Within r²SCAN with spin–orbit coupling, Ni5Pt6Sn in Immm, orthorhombic is found to have a spin contribution to the magnetization of 0.41 T.

Within r²SCAN with spin–orbit coupling, C6H18Cl2MnN18O4 in P3, trigonal is found to have a spin contribution to the magnetization of 0.13 T.

AlCr2S6Sc in R3, rhombohedral was studied in r²SCAN with spin–orbit coupling, where its spin contribution to the magnetization equals 0.39 T.

Co3FeZr2 in R-3m, rhombohedral was studied in r²SCAN with spin–orbit coupling, where its spin contribution to the magnetization equals 0.71 T.

Within r²SCAN with spin–orbit coupling, MnGaMoO6 in P42nm is found to have a spin contribution to the magnetization of 0.51 T.

FeNi3 in C2/m was studied in r²SCAN with spin–orbit coupling, where its spin contribution to the magnetization equals 1.37 T. As measured, FeNi3 (Cu3Au type, Pm-3m) has a saturation magnetisation of 1.257 T (ordered, approximate).

Fe2Ni3 in C2/m, monoclinic was studied in r²SCAN with spin–orbit coupling, where its spin contribution to the magnetization equals 1.68 T. Experimentally, Fe0.4Ni0.6 (alloy, Fm-3m) has a saturation moment per atom of 1.5 μB (magnetisation).

Within r²SCAN with spin–orbit coupling, Co5Fe in P-1, triclinic is found to have a spin contribution to the magnetization of 2.18 T.

Within r²SCAN with spin–orbit coupling, Fe2MnZn in P4/mmm, tetragonal is found to have a spin contribution to the magnetization of 2.00 T.

Within r²SCAN with spin–orbit coupling, W3Co3C in Fd-3m is found to have a spin contribution to the magnetization of 0.69 T.

Within r²SCAN with spin–orbit coupling, orthorhombic CoP is found to have a spin contribution to the magnetization of 0.15 T.

CoNi5Pt6 in Immm was studied in r²SCAN with spin–orbit coupling, where its spin contribution to the magnetization equals 0.66 T.